How well do first-principles methods describe B1 LuN?

### Lattice constant a
| source | value | notes |
|---|---|---|
| PBE | 4.752 Å | calculated |
| BLYP | 4.815 Å | calculated |
| PBE0 | 4.758 Å | calculated |
| vdW-DF2 | 4.855 Å | calculated |
| B3LYP | 4.797 Å | calculated |
| r2SCAN | 4.75 Å | calculated |
| RPBE | 4.802 Å | calculated |
| vdW-DF3-opt2 | 4.731 Å | calculated |
| MS2 | 4.733 Å | calculated |
| r2SCAN+D4 | 4.725 Å | calculated |
| PBE+D3 | 4.723 Å | calculated |
| PBEsol | 4.702 Å | calculated |
| LDA | 4.656 Å | calculated |
| HSE06 | 4.758 Å | calculated |
| measured | 4.76 Å | powder |
| measured | 4.765 Å | rocksalt |

### Band gap
| source | value | notes |
|---|---|---|
| PBE | 0.00 eV | calculated |
| PBE0 | 1.53 eV | calculated |
| PBEsol | 0.00 eV | calculated |
| r2SCAN+rVV10 | 0.13 eV | calculated |
| r2SCAN0 | 1.80 eV | calculated |
| LDA | 0.00 eV | calculated |
| PW91 | 0.00 eV | calculated |
| vdW-DF-cx | 0.00 eV | calculated |
| vdW-DF3-opt2 | 0.00 eV | calculated |
| optB88-vdW | 0.00 eV | calculated |
| GW (G₀W₀@HSE06) | 1.14 eV | calculated |
| MS2 | 0.00 eV | calculated |
| PBE+D3 | 0.00 eV | calculated |
| revPBE+D3 | 0.00 eV | calculated |
| measured | 1.55 eV | rock-salt |
| measured | 1.6 eV | rock-salt |

### Direct gap
| source | value | notes |
|---|---|---|
| GW (G₀W₀@HSE06) | 1.87 eV | calculated |
| HSE06 with spin-orbit coupling, on the r2SCAN structure | 1.43 eV | calculated |
| HSE06+D3 | 1.51 eV | calculated |
| HSE06 | 1.58 eV | calculated |
| PBE0 | 2.28 eV | calculated |
| LC-ωPBE, on the r2SCAN structure | 6.23 eV | calculated |
| BEEF-vdW | 0.76 eV | calculated |
| r2SCAN+D3 | 0.85 eV | calculated |
| mBJ, on the r2SCAN structure | 1.69 eV | calculated |
| r2SCAN0 | 2.56 eV | calculated |
| r2SCAN | 0.89 eV | calculated |
| r2SCANh, on the r2SCAN structure | 1.54 eV | calculated |
| BLYP | 0.80 eV | calculated |
| an optimally tuned hybrid with spin-orbit coupling, on the r2SCAN structure | 1.25 eV | calculated |
| measured | 1.55 eV | smallest direct gap, optical absorption edge |
| measured | 1.6 eV | smallest direct gap, optical interband edge |

### Volume
| source | value | notes |
|---|---|---|
| LDA | 12.65 Å³/atom | calculated |
| WC | 13.08 Å³/atom | calculated |
| SevenNet-l3i5 (machine-learned potential) | 13.44 Å³/atom | calculated |
| RPBE | 13.84 Å³/atom | calculated |
| PET-OMAD-S (machine-learned potential) | 12.68 Å³/atom | calculated |
| r2SCAN | 13.29 Å³/atom | calculated |
| PBEsol | 12.99 Å³/atom | calculated |
| HSE06 | 13.46 Å³/atom | calculated |
| rVV10 | 13.75 Å³/atom | calculated |
| BLYP | 13.95 Å³/atom | calculated |
| PET-OMat-S (machine-learned potential) | 13.43 Å³/atom | calculated |
| OFR2 | 13.1 Å³/atom | calculated |
| rev-vdW-DF2 | 13.17 Å³/atom | calculated |
| PBE0 | 13.47 Å³/atom | calculated |
| measured | 13.53 Å³/atom | diffraction |

### Density
| source | value | notes |
|---|---|---|
| HSE06 | 11.66 g/cm³ | calculated |
| LDA | 12.38 g/cm³ | calculated |
| r2SCAN | 11.81 g/cm³ | calculated |
| PBE | 11.7 g/cm³ | calculated |
| r2SCAN+rVV10 | 11.92 g/cm³ | calculated |
| PBEsol | 12.1 g/cm³ | calculated |
| measured | 11.59 g/cm³ | NaCl type |
| measured | 11.6 g/cm³ | cubic, 298 K |
| measured | 11.52 g/cm³ | X-ray density |

### Formation energy
| source | value | notes |
|---|---|---|
| r2SCAN | -2.068 eV/atom | calculated |
| BEEF-vdW | -1.719 eV/atom | calculated |
| PBE0 | -1.879 eV/atom | calculated |
| HSE06 | -1.869 eV/atom | calculated |
| r2SCAN+D4 | -2.144 eV/atom | calculated |
| LAK | -1.903 eV/atom | calculated |
| LDA | -2.157 eV/atom | calculated |
| vdW-DF-cx | -2.002 eV/atom | calculated |
| PBEsol | -1.935 eV/atom | calculated |
| HSEsol | -2.012 eV/atom | calculated |
| PBE | -1.756 eV/atom | calculated |
| AM05 | -1.805 eV/atom | calculated |
| rev-vdW-DF2 | -1.966 eV/atom | calculated |
| revPBE | -1.604 eV/atom | calculated |
| measured | -339 kJ/mol, or -1.76 eV/atom | formation enthalpy, rock salt |